Simulation summary

| Formula | Space group | Theory | Volume [Å³ per atom] | lab value |
|---|---|---|---|---|
| zinc-blende boron monophosphide | F$\bar{4}$3m, no. 216 | DFT (r2SCAN) | 11.6 | volume 11.68 Å³/atom (diffraction) |